First-principles data

| formula | space group | system | theory | result | observed |
|---|---|---|---|---|---|
| PtNiGe | Pmmn | - | vdW-DF-C09 | electronic DOS in a window of about ±0.2 eV centered on the Fermi energy 0.515 states/eV per atom | - |
| 211 MAX phase Nb2AlC | - | - | DFT (PBE) | electronic DOS in a window of about ±0.2 eV centered on the Fermi energy 0.406 states/eV per atom | - |
| TlSbS2 | C2/c | - | r2SCAN+rVV10 | magnetization M 0.00 μB per atom | - |
| Ti2VCN2 | I4/mmm | - | r2SCAN meta-GGA | elastic stiffness constant C33 547.8 GPa; elastic stiffness constant C44 182.6 GPa; direction-averaged Drude plasma frequency 5.749 eV; ab-plane unscreened plasma frequency 6.789 eV; intraband plasma energy for polarisation parallel to the c axis 2.642 eV; orientationally averaged ρλ figure of merit 8.439 10⁻¹⁶ Ω m² | - |
| LiCu2(BF4)F4 | P2_1/c | - | r2SCAN+rVV10 | energy above the convex hull of competing phases 58 meV/atom | - |
| TiNiSn | F-43m | lattice fixed to that of HfNiSn | DFT (PBEsol) | lowest zone-center optical phonon frequency (negative if imaginary) 194.6 cm^-1 | - |
| MgHg3S4 | Amm2 | - | SCAN | directional harmonic mean hole mass ⟨1/mh*⟩⁻¹ 0.156 mₑ | - |
| LiZnF3 | Pm-3m | - | DFT (PBEsol) | bulk elastic modulus 84 GPa | - |
| KPbCl5 | I4mm | - | HSE06 hybrid DFT | calculated E_gap 2.41 eV | - |
| Cd2HgS2Se | Cm | - | HSE06@PBE | calculated smallest valence-to-conduction band gap at the same k-point 1.281 eV | - |
| LuMnGa | Amm2 | - | r2SCAN meta-GGA | magnetization M 0.00 μB per atom | - |
| BaPb3Se4 | Pm-3m | - | WC | calculated E_gap 0.44 eV | - |
| HfO2 | P42/nmc | - | DFT (PBEsol) | Voigt–Reuss–Hill shear modulus 77.92 GPa; VRH Young's modulus 207.7 GPa; elastic stiffness constant C11 402.3 GPa; elastic stiffness constant C12 244.9 GPa; elastic stiffness constant C13 70.79 GPa | HfO2 (P21/c): shear modulus 109.2 GPa (powder, sonic resonance at room temperature); HfO2 (phase not stated): Young's modulus 220 GPa |
| 2H-WSSe | - | freestanding sheet, 3-layer-thick film | PBE+D3(BJ) | cleavage energy Ecl 0.66 J m-2 | - |
| TiCrC2 | P63/mmc | - | r2SCAN meta-GGA | max. atomic moment 0.32 μB | - |
| BaMn2O5 | R-3m | - | r2SCAN+U | ρ 5.34 g/cm^3; energy above the convex hull of competing phases 14 meV/atom | - |